First-principles data

Compound, Space group, lab value, Method, Result
ScIn2AlO6, R3, -, r2SCAN, mean phonon frequency (Sc) 293 cm-1; mean phonon frequency (In) 172 cm-1; mean phonon frequency (Al) 387 cm-1; mean phonon frequency (O) 450 cm-1
CaAgBi, P63mc, "Debye temperature = 185 K (single crystal, calorimetric, low-temperature Cp/T fit with T^3 and T^5 terms)", r2SCAN+rVV10, mean phonon frequency 106 cm-1; Debye temperature of the mean phonon frequency 203 K; widest phonon gap 0 cm-1; zero point energy 19.7 meV/atom; isochoric specific heat at 298 K 0.204 J/(g K)